Computed values

The (110) surface of zinc-blende GeSi (F-43m) (ending in GeSi over GeSi, from the bulk band edges) was studied in DFT-r2SCAN, where its surface electron affinity equals 4.2 eV. ScInS$_2$ (P6$_3$/mmc) (-4.5% biaxial strain in the (0001) plane) was studied in DFT-HSE06, where its energy relative to the unstrained cell equals 34.33 meV/atom and its mean in-plane stress, positive in tension equals -5.831 GPa. Pd (Fm-3m) was studied in EAM (force field), where its volume equals 15 Å³ per atom. In experiments on it, the volume is 14.75 Å³/atom (diffraction). Sc$_4$Zn$_2$InGa (R-3m) was studied in DFT-r2SCAN, where its colour CIELAB (L*) equals 78, its colour CIELAB (a*) equals 1, its colour CIELAB (b*) equals 3 and its colour CIELAB (C*) equals 3. Y3LuSb2Te2 (Cm, No. 8) was studied in optB88-vdW (remark: doubtful: it includes the strain energy of another functional's geometry), where its energy of mixing from Y2SbTe and Lu2SbTe in the R-3m structure equals 0.355 meV/atom. Within r2SCAN+rVV10, Bi(SH)S (Pnma) is found to have an electron density of states mass of 1.2 m_e, an effective density of conduction states at 300 K of 3.5e+19 per cm³, a distance to the next conduction band of 0.16 eV, a hole mass of 0.83 m_e, a hole density of states mass of 2.2 m_e and an effective density of valence states at 300 K of 8.3e+19 per cm³. Within DFT-r2SCAN, RbMnZnH$_6$ (P-6m2) is found to have a hole mass (in the ab plane) of 0.93 m_e. Within DFT-r2SCAN, W$_3$B$_2$ (P4/mbm) is found to have a states at the Fermi level per eV per atom of its element (W 5d) of 0.57 and a states at the Fermi level per eV per atom of its element (B 2p) of 0.097. Within HSEsol+SOC, Hf$_2$ZrRh (P4/mmm) (-1.6% uniaxial strain along [110]) is found to have a calculated band gap of 0.0 eV. RhPt3 (P4/mmm) was studied in DFT-r2SCAN, where its colour CIELAB (L*) equals 90, its colour CIELAB (a*) equals 0.00, its colour CIELAB (b*) equals 3 and its colour CIELAB (C*) equals 3. Within DFT-r2SCAN, the (100) surface of Y3Rh (Pnma) (ending in 2 Y over Rh) is found to have a work function of 2.8 eV. Within DFT-r2SCAN, LaYCuZn (F-43m) is found to have a nearest neighbours (La–Cu) of 3.13 Å, a nearest neighbours (La–Zn) of 3.13 Å and a nearest neighbours (Y–Cu) of 3.13 Å.